DFT results

AmTe2O5Br in #139 | r2SCAN+rVV10 | m* of holes parallel to the (001) plane: 1.9 m_0
SnPb3 in #115 | PBEsol+D3(BJ) | density of states within about 0.4 eV of the Fermi energy: 0.265 states/eV per atom
LiVSi2O6 in #14 | r2SCAN+U | atomic volume: 10.3 Å³/atom [measured: volume = 10.24 Å³/atom (113 K, diffraction)]
La2Ru2Zn in #15, Mössbauer signal from 99Ru nuclei | r2SCAN | δ_IS (Ru, rel. to Ru metal): -0.15 mm/s | e²qQ for Ru: -1.00 mm/s | main component V_zz of the EFG tensor at Ru: -12.9 ×10²¹ V/m² | EFG asymmetry parameter η at the Ru site: 0.87
pyrite-type CdS2, Br atom occupying a S lattice site, growth conditions most conducive to defect formation | r2SCAN with HSE06 band edges | defect formation energy E^f for a mid-gap Fermi level: 1.15 eV
Cu6AuSi in #187 | r2SCAN | formation energy from the elements: -0.03 eV/atom
Ba2PdZn2 in C2/m | r2SCAN | ω_p: 2.84 eV | RMS Fermi velocity: 3.94 ×10⁵ m/s | resistivity–mean free path product (ρλ): 25.5 ×10⁻¹⁶ Ω m² | ω_p,min: 2.53 eV | largest principal plasma frequency: 3.16 eV | best-axis ρλ: 21.1 ×10⁻¹⁶ Ω m²
Ti3VPt12 in #123 | r2SCAN | logarithmic derivative of the magnetic moment with respect to volume: 0.49 | bulk modulus B: 254 GPa
Rb2LiCrCl6 in P-3m1 | r2SCAN+U+rVV10 shifted to the HSE06 gap | direct absorption onset at α = 1 μm⁻¹: 4.36 eV | calculated excess of the optical onset over the energy gap: 0.23 eV | direct absorption onset at α = 10 μm⁻¹: 4.63 eV | absorption coefficient at 589 nm from direct transitions: 0.00 per μm | photovoltaic efficiency limit of a 0.5 μm film from direct optical transitions: 0.0 %
Sc2Zn in #63 | r2SCAN | number of electrons per f.u. not assigned to any atom: 0.41
ZnAl2S4 in I-42m | r2SCAN | distance to the convex hull: 15 meV per atom | E_coh: 4.11 eV/atom | mass density: 2.84 g/cm3 [measured: ZnAl2S4 (wurtzite, P63mc): density = 2.65 g/cm³ (experimental density)]
Tl2SeS4 in #12 | r2SCAN+rVV10 | electron density-of-states effective mass: 0.55 m_0 | N_c at room temperature: 1e+19 cm^-3 | CB1–CB2 separation: 0.39 eV | hole effective mass: 0.41 m_0 | m*_DOS,h: 1.1 m_0 | effective density of states at the valence band edge at room temperature: 3.1e+19 cm^-3
ZnSnBi2 in R3m | PET-MAD-S 1.6 (machine-learned potential) | Voigt–Reuss–Hill shear modulus: 16.73 GPa | aggregate Young's modulus Y (VRH): 43.47 GPa | stiffness matrix element C11: 67.55 GPa | stiffness matrix element C12: 27.40 GPa | stiffness matrix element C13: 19.62 GPa | stiffness matrix element C33: 58.62 GPa
Tl3CrBr6 in P21/c | r2SCAN+U+rVV10 | occupied Br 4p band centre relative to the VBM: -1.91 eV
AlN in #225 | PBEsol | electron band mass: 0.39 m_0
LiCo2O4 in Fd-3m | r2SCAN | atomic volume: 8.9 Å³/atom